Simulation summary

Crystal; Space group; experiment; Theory; Result
F6NO2P; R-3; -; optB86b-vdW; formation energy -1.88 eV per atom
BLiO6Si2; C2/c; BLiO6Si2 (P21): volume = 11.12 Å³/atom (diffraction); r²SCAN+rVV10; volume 10.9 Å³ per atom